Calculated properties

- orthorhombic CsTmZnTe$_3$ in Cmcm, orthorhombic, missing thulium atom, in the growth that favours it most: r2SCAN+rVV10 with HSE06 band edges (remark: further charges may be stable) E$_{form}$ at the VBM (q = +1) 1.40 eV, E$_{form}$ at the VBM (q = 0) 2.08 eV, E$_{form}$ at the VBM (q = -1) 2.44 eV, E$_{form}$ at the VBM (q = -2) 3.09 eV, E$_{form}$ at the VBM (q = -3) 4.25 eV
- AuAgCl6 in P312, +2.25% biaxial strain in the (0001) plane, other dimensions held: HSE avg. NN distance r$_{NN}$ 2.394 Å, minimum first-shell coordination distance d$_{min}$ of Cl 2.339 Å, maximum distance from Cl to its first-shell neighbors 2.777 Å
- cubic ScIr$_2$Ga in Fm-3m, cubic: r²SCAN imaginary part of the interband dielectric function at 0.5 eV 39, imaginary part of the interband dielectric function at 0.75 eV 29, imaginary part of the interband dielectric function at 1 eV 30, imaginary part of the interband dielectric function at 1.25 eV 33, imaginary part of the interband dielectric function at 1.5 eV 32, imaginary part of the interband dielectric function at 2 eV 29
- orthorhombic germanium monosulfide in Pmn2$_1$, orthorhombic: rVV10 wavenumber of the lowest-lying optical phonon at the Brillouin zone centre (negative if imaginary) 72.98 1/cm
- trigonal PbInIO$_6$ in P312, trigonal: r²SCAN volume 15.0 A^3/atom
- triclinic C$_{19}$H$_{17}$NaO$_{19}$Zn$_3$ in P1, triclinic: r2SCAN+rVV10 shifted to the HSE06 gap lowest photon energy with direct absorption coefficient α$_{dir}$ ≥ 1 μm⁻¹ 4.76 eV, calculated energy difference ΔE (absorption onset minus band gap) 0.03 eV, lowest photon energy with direct absorption coefficient α$_{dir}$ ≥ 10 μm⁻¹ 4.88 eV, α$_{dir}$(589 nm) 0.00 per μm, η$_{max}$ of an ideal 0.5 μm thick solar cell (direct transitions only) 0.0 %
- L21 DyCu2In: r²SCAN wavelength of the dip in reflectivity 440 nm, reflectivity at the dip wavelength 41 %
- tetragonal Sr$_8$Sb$_5$Te in I-4, tetragonal: r2SCAN+rVV10 bulk modulus B 36 GPa
- ScIrGa2 in Cmcm: PET-OMat-S (machine-learned potential) polycrystalline shear modulus in the Voigt-Reuss-Hill approximation 37.87 GPa, Hill Young's modulus E$_H$ 102.5 GPa, Voigt-Reuss-Hill Poisson ratio ν$_{VRH}$ 0.354, polycrystalline longitudinal sound velocity 4.279 km s⁻¹, polycrystalline shear wave velocity 2.035 km s⁻¹, θ$_D$^el 264.5 K
- orthorhombic CdC$_2$N$_4$H$_8$S$_2$Br$_2$ in Pnma, orthorhombic: r2SCAN+rVV10 density 2.81 g/cm^3, decomposition energy (negative if stable) 68 meV atom⁻¹, cohesive energy per atom 3.75 eV/atom
- tetragonal NaAmW$_2$O$_8$ in I-4, tetragonal: r²SCAN average electron effective mass 21.00 m0
- rhombohedral CoSc$_2$TiO$_6$ in R3, rhombohedral, at 300 K: r2SCAN+U lattice heat conductivity 8.2 W/(m K), monoisotopic lattice thermal conductivity 8.2 W/(m K), lattice thermal conductivity of a polycrystal with 100 nm grains 5.2 W/(m K), phonon thermal diffusivity D$_{ph}$ 2.9 mm²/s, volumetric heat capacity at constant volume 2.87 MJ/(m³ K), specific-heat-weighted anharmonic phonon linewidth in percent of frequency 2.0
- cubic europium(II,III) sulfide in I-43d, cubic: r²SCAN volume 22.5 A^3/atom; vs lab value: volume = 22.14 Å³/atom (diffraction)
- o-MoRuP: r²SCAN total magnetic moment per atom 0.00 μ_B/atom
- hexagonal Sc$_2$BiSb in P6$_3$/mmc, hexagonal, (10-11) facet, terminated by a half layer of Sb, with Bi beneath: r2SCAN+rVV10 work function 4.67 eV
- orthorhombic MgPtZn$_2$ in Pnma, orthorhombic: r²SCAN volume 16.8 A^3/atom
- monoclinic Hf$_2$CoIrAs$_2$ in Pm, monoclinic: r²SCAN average Hf Bader charge 1.70 e, average Co Bader charge -0.72 e, average Ir Bader charge -1.36 e, average As Bader charge -0.66 e
- monoclinic Ba$_2$CeUO$_6$ in C2/m, monoclinic: r2SCAN+U shifted to the HSE06 gap n (E ∥ b, λ = 589 nm) 1.98, refractive index at 589 nm nearly parallel to a* 1.99, refractive index (589 nm, 6° from c) 2.01
- Ba8Bi5S in I-4: r2SCAN+rVV10 elastic constant C$_{11}$ 59.6 GPa, elastic constant C$_{12}$ 15.9 GPa, elastic constant C$_{13}$ 12.3 GPa, elastic constant C$_{33}$ 47.1 GPa, elastic constant C$_{44}$ 9.5 GPa, elastic constant C$_{66}$ 13.8 GPa
- rhombohedral MnFe$_3$Ni$_3$ in R3m, rhombohedral: SevenNet-0 (machine-learned potential) polycrystalline shear modulus in the Voigt-Reuss-Hill approximation 45.66 GPa, Hill Young's modulus E$_H$ 129.5 GPa, elastic modulus C$_{11}$ 375.9 GPa, elastic modulus C$_{12}$ 201.6 GPa, elastic modulus C$_{13}$ 181.3 GPa, elastic modulus C$_{33}$ 498.3 GPa
- tetragonal Al$_2$SnTe in I-42d, tetragonal: PBEsol+D3 hole effective mass m$_h$* harmonically averaged over directions 0.189 m0
- monoclinic NaAuGeSe$_2$ in P2/c, monoclinic: DSH+SOC calculated bandgap 1.53 eV
- tetragonal titanium oxyfluoride in P4/mmm, tetragonal: r2SCAN+SOC VB spin splitting 0.00 meV, valence-band spin-splitting strength α$_v$ 0.00 eV Å, magnitude of the conduction-band spin splitting 0.00 meV, coefficient α of the linear-in-k spin splitting in the conduction band 0.00 eV Å
- tetragonal Ba$_3$In$_2$O$_6$ in I4/mmm, tetragonal, +2% biaxial strain in the (110) plane, other dimensions held: GGA-PBEsol wavenumber of the lowest-lying optical phonon at the Brillouin zone centre (negative if imaginary) 40.63 1/cm, mean electronic dielectric constant ε$_∞$ 4.821, isotropically averaged refractive index n(λ → ∞) 2.196